Computed values

Al2FePa (Cmcm) by DFT (r2SCAN) → net magnetization 0.00 Bohr magnetons per atom
K3PtO4 (C2/m) by DFT (r2SCAN) → net magnetization 0.00 Bohr magnetons per atom
Ba2NaO6Pu (Fm-3m) by DFT (r2SCAN) → net magnetization 0.00 Bohr magnetons per atom
CH6MnN10 (P21/c) by r2SCAN+rVV10 → net magnetization 0.00 Bohr magnetons per atom
Ca4S3Te (Pm-3m) by DFT (r2SCAN) → net magnetization 0.00 Bohr magnetons per atom
Fe7Mn (Fm-3m), on the lattice of MnNi7 by DFT (LDA) → net magnetization 0.00 Bohr magnetons per atom
GeNbO4 (Cc) by DFT (r2SCAN) → net magnetization 0.00 Bohr magnetons per atom
Br6CaNaPu (P-31c) by r2SCAN+U → net magnetization 0.56 Bohr magnetons per atom
Mn3N2, (101)-cut slab, about 11 Å thick, with Cd for the outermost Mn by DFT-PBEsol (remark: doubtful) → net magnetization 1.06 Bohr magnetons per atom
(100)-oriented Co4MnNi8 surface (C2/m), 7.8 Å film by hybrid DFT (HSE06) → net magnetization 1.43 Bohr magnetons per atom
Ag2O3Pd (P63cm) by DFT (r2SCAN) → net magnetization 0.00 Bohr magnetons per atom
Ba2IrO12Rh3 (R3m) by DFT (r2SCAN) → net magnetization 0.21 Bohr magnetons per atom
C3V4 (Cmmm) by DFT (r2SCAN) → net magnetization 0.00 Bohr magnetons per atom
BaRuO3 (P3m1) by DFT (r2SCAN) → net magnetization 0.00 Bohr magnetons per atom; vs observed: BaRuO3 (3C cubic perovskite, Pm-3m): saturation moment per atom 0.16 μB
Co2Ga4Ru (P4/mmm) by DFT (r2SCAN) → net magnetization 0.05 Bohr magnetons per atom
FeNb3(PO4)6 (R3) by r2SCAN+U → net magnetization 0.15 Bohr magnetons per atom
Lu2CdSe4 (Fd-3m) by r2SCAN+rVV10 → net magnetization 0.00 Bohr magnetons per atom
Gd2Ge2O7 (Fd-3m) by DFT (r2SCAN) → net magnetization 0.00 Bohr magnetons per atom
Ba4Bi2N (I4/mmm) by r2SCAN+rVV10 → net magnetization 0.10 Bohr magnetons per atom
B4Mn2Nb (Immm) by DFT (r2SCAN) → net magnetization 0.67 Bohr magnetons per atom
CrCu2Se4 (Aem2) by mBEEF → net magnetization 0.11 Bohr magnetons per atom
Ba3Mo2O9Sc (Cm) by r2SCAN+U → net magnetization 0.00 Bohr magnetons per atom
NbNi14Ti (P4/mmm) by DFT (r2SCAN) → net magnetization 0.34 Bohr magnetons per atom
Co4NbRh (F-43m), spins up-up-down-down by AM05 → net magnetization 0.00 Bohr magnetons per atom